Computed values

Ca6GaN5 (space group #193) | r2SCAN | mean phonon frequency (Ca): 213 cm-1 | mean phonon frequency (Ga): 228 cm-1 | mean phonon frequency (N): 390 cm-1
KNaLaNbO5 (space group #129), N incorporated on the O sublattice (N_O), multiplicity 2, Wyckoff letter c, fractional position 0.25, 0.25, 0.97 | r²SCAN with HSE06 band edges | transition level above valence band (0/-1): 1.82 eV | transition level below conduction band (0/-1): 3.24 eV
CrGeIrO6 (space group #102) | r²SCAN+U | effective density of valence states at 300 K: 1.9e+20 per cm³ | distance to the next valence band of its spin: 0.00 eV | distance to the valence top of the other spin: 0.06 eV
MoSb2O6 (space group P-1), electrons | HSE06+SOC | Seebeck coefficient at 300 K (doping 1e+18 per cm³): -570 μV/K | Seebeck coefficient at 300 K (doping 1e+19 per cm³): -372 μV/K | Seebeck coefficient at 300 K (doping 1e+20 per cm³): -175 μV/K | Seebeck coefficient at 300 K (doping 1e+21 per cm³): -26 μV/K
KSrBO3 (space group #194) | r2SCAN | energy above hull: 17 meV/atom | cohesive energy: 5.61 eV/atom | density: 3.36 g/cm³
Ag2AlSbSe4 (space group #1) | r²SCAN+rVV10 | electrons per atom (filled shells, Se 4p): 4.7 | band centre from the valence band top (filled shells, Se 4p): -3.02 eV
Rb4U3O10 (space group #65) | HSE06 | sizes of the largest moments within atomic spheres (U): 0.90 μB
GaAlS3 (space group #9), 600 K | r2SCAN | frequency below which heat is carried (50%): 46 cm-1 | frequency below which heat is carried (90%): 103 cm-1
NiAg2CuIn2 (space group P3m1) | HSE06 | calculated band gap: 0.0 eV
P-6m2 GaSe(0001) on R-3m Al4C3(0001) | r²SCAN+rVV10 | work of separation: 0.307 J/m² | shortest distance across: 3.19 Å | interface dipole: -0.00522 eV
orthorhombic perovskite neodymium scandate | r2SCAN | shear modulus: 88.4 GPa | Young's modulus: 227 GPa | Poisson ratio: 0.28 | density: 6.07 g/cm³ | hydrostatic bulk modulus: 174 GPa | universal anisotropy index: 0.06 [observed: density = 6.122 g/cm³ (perovskite, from unit-cell volume)]
Ge0.31Si0.26Te0.21Se0.22 glass | r2SCAN (remark: a learned potential made the glass) | static dielectric constant: 15.503
Ba2ZnBiAs (space group #11) | r²SCAN+rVV10 | bulk modulus: 30 GPa
β-yttrium disilicate, 300 K | r2SCAN | lattice thermal conductivity (a): 11 W/(m K) | lattice thermal conductivity (b): 6.4 W/(m K) | lattice thermal conductivity (c): 8.3 W/(m K) [observed: thermal conductivity = 5.4 W/(m K) (295 K), thermal conductivity = 6.3 W/(m K) (polycrystal, 295 K, steady-state thermoreflectance)]
PdBi (space group #14) | PBEsol | volume: 21 Å³/atom [observed: PdBi (P63/mmc): volume = 22.04 Å³/atom (diffraction)]
Cs2CdMnBr6 (space group #166) | r²SCAN+U+rVV10 | mean Bader basin volume (Cs): 38.6 Å³ | mean Bader basin volume (Cd): 16.4 Å³ | mean Bader basin volume (Mn): 12.0 Å³ | mean Bader basin volume (Br): 36.7 Å³
YLuNb2O8 (space group #82) | WC | hole mass (harmonic mean over directions): 1.853 m_e
ordered W0.75Mo0.25SeS (space group #187) | r²SCAN shifted to the HSE06 gap+SOC | refractive index at long wavelengths: 3.47 | electronic permittivity: 12.1 | refractive index at 589 nm: 4.23 | birefringence at long wavelengths: 0.737 | birefringence at 589 nm: 1.356 | onset of direct absorption at 1 per μm: 1.71 eV
NaAuP2 (space group #15) | r2SCAN | formation energy: -0.4 eV/atom
Tl3In3Al2S8 (space group #9) | r²SCAN+rVV10 | volume: 26 Å³/atom
KSnP (space group #186) | r²SCAN+rVV10 | density: 3.60 g/cm³ | energy above competing phases: -44 meV/atom | cohesive energy: 3.10 eV/atom
YIrInGa4 (space group #123) | SevenNet-0 (machine-learned potential) | elastic constant C44: 16.75 GPa | Poisson's ratio (Hill average): 0.402 | longitudinal speed of sound in a polycrystal: 3.677 km/s | transverse speed of sound in a polycrystal: 1.487 km/s | elastic Debye temperature: 186.4 K
Na2CeMgTe4 (space group #10) | r²SCAN+rVV10 shifted to the HSE06 gap | refractive index at 589 nm (along b): 2.93 | refractive index at 589 nm (nearly perpendicular to the bc plane): 2.89 | refractive index at 589 nm (at 7° from c): 2.97
CoPtSi4 (space group #123) | LDA | lowest optical phonon at the zone centre (negative if imaginary): 134.2 cm⁻¹